[RPBE] Tl3AsSe3 (thallium arsenic selenide) in R3m, no. 160 (remark: it relaxed far from the starting structure): elastic constant C33 = 1.7 GPa, elastic constant C44 = 0.6 GPa, elastic constant C66 = 1.8 GPa; vs experiment: C33 37.2 GPa (acoustic velocity), C44 8.15 GPa (acoustic velocity)
[r²SCAN+rVV10] Ba2 Cu1 Pt1 in R3m, no. 160 (remark: metallic, and in good metals electrons carry most of the heat): electronic thermal conductivity by Wiedemann Franz at 300 K (r2SCAN) = 21 W/(m K), bulk over shear modulus = 3.03, longitudinal sound speed = 2.23 km/s, transverse sound speed = 1.07 km/s, mean sound speed = 1.20 km/s, Debye temperature = 108 K, minimum lattice thermal conductivity = 0.22 W/(m K)
[r²SCAN with independent particles and HSE06's gap, where absorption reaches 1 per μm] Se1 Te4 Zn5 in P3m1, no. 156 (remark: 0.47 eV above the gap): photon energy at which absorption reaches 1 per μm = 2.01 eV
[r2SCAN] Al7 Au3 Lu1 in R-3c, no. 167: unscreened plasma energy of free electrons = 3.59 eV, least unscreened plasma energy over polarisations = 2.41 eV, lowest plasmon = 15.79 eV, sunlight absorbed by an opaque piece = 43 %, daylight through a 10 nm film = 14 %, width of hyperbolic range = 0.00 eV